Computed values

HfEuF7 in P2_1 by r2SCAN → volume 16.0 Å³/atom
α-Li3N by r2SCAN+D4 → volume 10.8 Å³/atom; vs measured: volume = 11.36 Å³/atom (diffraction)
HfNiAu in I4mm by r2SCAN → volume 16.1 Å³/atom
Sr3TeSe2 in P-3m1 by r2SCAN+rVV10 → volume 32.5 Å³/atom
NbAg2KSe4 in Ama2 by r2SCAN+rVV10 → volume 29.0 Å³/atom
Na15Ba12RhAs16 in P1 by r2SCAN+rVV10 → volume 27.2 Å³/atom
HfTe2 in P-3m1 by BEEF-vdW → volume 32.3 Å³/atom
BiLi5O in P2_12_12_1 by r2SCAN → volume 15.6 Å³/atom
eitelite Na2MgC2O6 by r2SCAN → volume 10.3 Å³/atom; vs measured: volume = 10.54 Å³/atom (diffraction)
Sn4RuLi in I4/mcm by r2SCAN → volume 20.7 Å³/atom; vs measured: volume = 20.43 Å³/atom (diffraction)
SnAgBa in P4/nmm by HSE06 → volume 32.0 Å³/atom
MgYSb in I4/mmm by r2SCAN+rVV10 → volume 24.8 Å³/atom
TaC in P-62m by SCAN → volume 12.0 Å³/atom; vs measured: TaC (Fm-3m): volume = 11.04 Å³/atom (diffraction)
Pt5Lu in P6/mmm by r2SCAN → volume 17.9 Å³/atom
rhombohedral Sn2K2O3 by r2SCAN → volume 21.3 Å³/atom; vs measured: volume = 21.28 Å³/atom (diffraction)
Pd3Mg2Sb4 in I4/mmm by r2SCAN → volume 22.5 Å³/atom
ZrBaO3 in I4/mcm by rev-vdW-DF2 → volume 15.2 Å³/atom; vs measured: ZrBaO3 (Pm-3m): volume = 14.73 Å³/atom (diffraction)
Li3InO3 in R-3 by r2SCAN+rVV10 → volume 9.9 Å³/atom; vs measured: Li3InO3 (P-3c1): volume = 9.91 Å³/atom (diffraction)
MnPdNi2 in C2/m by HSE03 (remark: doubtful: it relaxed to a cell whose proportions differ from the given one's by over 8%) → volume 13.4 Å³/atom
GaRh5As in P4/mmm by PBEsol → volume 14.5 Å³/atom
RuWV6 in P4/mmm by r2SCAN → volume 13.5 Å³/atom
Zn2Pd9Sc in P4/mmm by r2SCAN → volume 14.9 Å³/atom
NpLiNa2O4 in P2/m by r2SCAN+U → volume 12.5 Å³/atom
AlCuNiTi in F-43m, +0.5% (001) biaxial strain by SCAN+rVV10 → volume 12.7 Å³/atom
Au3BaSi in R3m by r2SCAN → volume 23.3 Å³/atom
Nb2TiB4 in Immm by r2SCAN → volume 10.2 Å³/atom
HoSCl in Pmmn by rev-vdW-DF2 → volume 26.2 Å³/atom
chalcopyrite GaCuTe2 in I-42d, uniaxial strain ε = -1.5% along [110] by r2SCAN → volume 27.1 Å³/atom
BeCdSeTe in R3m by PBEsol → volume 25.1 Å³/atom
Zn4SnO5 in Immm by PBEsol → volume 11.0 Å³/atom
Ca4AsTe2Cl in P2/m by r2SCAN+rVV10 → volume 28.9 Å³/atom
beta-Cr2CaO4 by r2SCAN+U → volume 10.2 Å³/atom; vs measured: volume = 10.23 Å³/atom (diffraction)